Simulation summary

At the r²SCAN+U level, Ce₆PaO₁₂ [R3̄] (remark: One compound that might be among its lowest competing phases, Ce16O27 (from the Materials Project, space group P1, with 86 atoms in its primitive cell), went uncalculated, so the energy above the hull may be too low) shows an energy above hull of 0.0 meV/atom.
At the r2SCAN level, recoil-free γ-ray resonance absorption by iridium-193 in Nb₂MoIr [P4/mmm] shows an isomer shift against Ir metal (Ir) of 1.56 mm/s.
According to r2SCAN, Ti₈Nb₂CrSb₅ [I422] has a states at the Fermi level of 0.81 per eV per atom.
At the HSE06 + SOC level, conduction-band electrons in lithium aluminum diselenide [Pna2₁] shows a highest power factor over relaxation time (with a coefficient of at least 100 microvolt per K, 300 K) of 18 ×10¹⁰ W/(m K² s).
According to PBEsol, CsNa2Bi [Pmmn] (-0.5% uniaxial strain along [010]) has a lowest optical phonon at the zone centre (negative if imaginary) of 37.87 cm⁻¹.
At the r2SCAN level, BaFeSn [P1̄] (remark: the magnetic order is undecided) shows a largest atomic moment of 2.96 μB, a magnetisation of 0.35 T and a size of the spin polarisation at Fermi level of 28 %.
At the r²SCAN + SOC level, conduction-band electrons in Sr₂ZnSbP [Cmc2₁] (remark: The undoped crystal's own electrons and holes change the coefficient by 10 μV/K or more up to 10¹⁹ per cm³ at 600 K and up to 10¹⁹ at 900 K, and the second set's often at heavier doping and lower temperature too. Those values, of which some even have their sign reversed, hang on the gap, and on giving electrons and holes the same relaxation time. r2SCAN usually makes a gap too narrow. HSE06 gives these bands a gap of 0.62 eV) shows a Seebeck coefficient at 300 K (doping 1e+18 per cm³) of -497 μV/K, a Seebeck coefficient at 300 K (doping 1e+19 per cm³) of -301 μV/K, a Seebeck coefficient at 300 K (doping 1e+20 per cm³) of -115 μV/K and a Seebeck coefficient at 300 K (doping 1e+21 per cm³) of -16 μV/K.
According to LDA, Na₂CdBr₄ [Cmmm] (uniaxial strain ε = -1.5% along [001]) (remark: doubtful) has a hole mass (harmonic mean over directions) of 1.590 m_e.
At the r2SCAN level, the Ba₃Ti₂S₇ (101) surface [I4/mmm] (terminated by a half-occupied layer of Ba, with S beneath) shows a tensile surface stress averaged over directions of 0.5 N/m.
At the r2SCAN level, NiPd₅Cu₂ [Pbam] shows a states at the Fermi level per eV per atom of its element (Ni 3d) of 0.72, a states at the Fermi level per eV per atom of its element (Pd 4d) of 0.65 and a states at the Fermi level per eV per atom of its element (Cu 3d) of 0.18.
According to r2SCAN, bromine incorporated on the chlorine sublattice in Cu₂Te₂O₅Cl₂ [P4̄] (on 1 of 8 sublattice sites) (remark: not the ground state) has a net spin moment of the cell of 8 μB and a largest spin moment on one atom of 0.659 μB.
According to r²SCAN+rVV10, TlIn₃Br₈ [C2/m] has a nearest neighbours (In–Br) of 2.52 Å and a nearest neighbours (Tl–Br) of 3.35 Å.
At the r2SCAN level, HfZrP2 [P63mc] shows a reflectance (450 nm) of 41 %, a reflectance (550 nm) of 52 %, a reflectance (633 nm) of 53 % and a reflectance (650 nm) of 54 %.
At the r2SCAN level, Ba₂Pt₆GeSi [C2/m] shows an absorption of a small sphere in water (400 to 700 nm) of 15 μm²/μm³ and an absorption of a small sphere in water (700 to 1350 nm) of 5.9 μm²/μm³.
At the r2SCAN level, Sr₂RuZnN [P4/mmm] shows a unscreened plasma energy of free electrons of 4.72 eV, a least unscreened plasma energy over polarisations of 3.62 eV, a lowest plasmon of 8.47 eV, a plasmonic quality −ε1/ε2 at 633 nm of 0.64, a sunlight absorbed by an opaque piece of 39 % and a daylight through a 10 nm film of 38 %.
At the r2SCAN level, NdPd4As2 [P42/mnm] (remark: 4f levels left out) shows a calculated band gap of 0.00 eV.